Calculated properties

According to r2SCAN meta-GGA, Ag5Zn2Fe3O10 [C2] has a heat of formation of -1.03 eV/atom.

According to r2SCAN meta-GGA, Rb2ThUO6 [Fm-3m] has a heat of formation of -3.19 eV/atom.

At the r2SCAN meta-GGA level, AgInGeSe4 [I-4] shows a heat of formation of -0.45 eV/atom.

At the r2SCAN+rVV10 level, NaU2Br6 [P-3] shows a heat of formation of -1.61 eV/atom.

At the DFT (PBEsol) level, CdZnSSe [P3m1] shows a heat of formation of -0.60 eV/atom.

At the r2SCAN+rVV10 level, HCN [Imm2] shows a heat of formation of 0.32 eV/atom.

At the DFT (PBE) level, CaBeCdP2 [P2_1/m] shows a heat of formation of -0.61 eV/atom.

According to r2SCAN meta-GGA, Sc3IrGa3Ge2 [Pm] has a heat of formation of -0.79 eV/atom.

According to PBE+D3(BJ), Al2Ga2MgZnO8 [Imm2] (remark: doubtful: it includes the strain energy of another functional's geometry) has a heat of formation of -2.42 eV/atom.

According to r2SCAN meta-GGA, Ca5Si2N6 [C2/m] has a heat of formation of -1.33 eV/atom.

At the r2SCAN meta-GGA level, CoBO3 [P2_1/c] shows a heat of formation of -1.87 eV/atom.

According to r2SCAN meta-GGA, Ni2MnAl [Fm-3m] has a heat of formation of -0.48 eV/atom. Experiment gives Ni2MnAl (alloy, Pm-3m) a formation enthalpy of -128 kJ/mol (high-temperature direct reaction calorimetry).

According to r2SCAN+rVV10, (H3O)2NaAl3F12 [R-3m] has a heat of formation of -2.78 eV/atom.

At the r2SCAN meta-GGA level, In3GaN4 [P-43m] shows a heat of formation of -0.19 eV/atom.

At the DFT (PBE) level, Sr4SO3 [Pm-3m] shows a heat of formation of -2.37 eV/atom.

At the HSE06+D3 level, HgHCO3 [C2/m] shows a heat of formation of -1.05 eV/atom.

According to r2SCAN+U, KVF4 [Pnma] has a heat of formation of -3.22 eV/atom.

According to r2SCAN+rVV10, MgCrSiO4 [Imma] has a heat of formation of -2.67 eV/atom.

At the r2SCAN+rVV10 level, SrEuSiO4 [P-3m1] shows a heat of formation of -3.21 eV/atom.

According to r2SCAN+rVV10, TlF3 [I-4] has a heat of formation of -1.99 eV/atom. In experiments on TlF3 (Pnma), the formation enthalpy is -136.9 kcal/mol (298 K).

At the r2SCAN meta-GGA level, KLi4Eu2Sb4 [Immm] shows a heat of formation of -0.90 eV/atom.

At the r2SCAN+D4 level, SbOCl3 [P-1] shows a heat of formation of -1.02 eV/atom.

According to r2SCAN+rVV10, GeSiS4 [I222] has a heat of formation of -0.55 eV/atom.

According to r2SCAN meta-GGA, ThOS [P4/nmm] has a heat of formation of -3.36 eV/atom.

At the DFT (PBE) level, BaSrMg4Bi4 [P-3m1] (2 + 2 superlattice) shows a heat of formation of -0.61 eV/atom.

At the r2SCAN meta-GGA level, Sc8Pt3B6 [Cmmm] shows a heat of formation of -0.90 eV/atom.

At the r2SCAN meta-GGA level, Cs5Lu3Sn8O23 [P-1] shows a heat of formation of -2.18 eV/atom.

At the r2SCAN meta-GGA level, V3H2 [C2/m] shows a heat of formation of -0.20 eV/atom.

According to r2SCAN meta-GGA, Sr2FeCuP2F2 [Pccm] has a heat of formation of -2.08 eV/atom.

According to r2SCAN+rVV10, KCl3 [Pnnm] has a heat of formation of -1.26 eV/atom.

At the r2SCAN+rVV10 level, MnIrB4 [Pmm2] shows a heat of formation of -0.23 eV/atom.

At the r2SCAN+rVV10 level, NaAlSiO4 [Pna21] shows a heat of formation of -3.00 eV/atom. In the lab, NaAlSiO4 (phase not stated) shows a formation enthalpy of -2094.7 kJ/mol (298 K).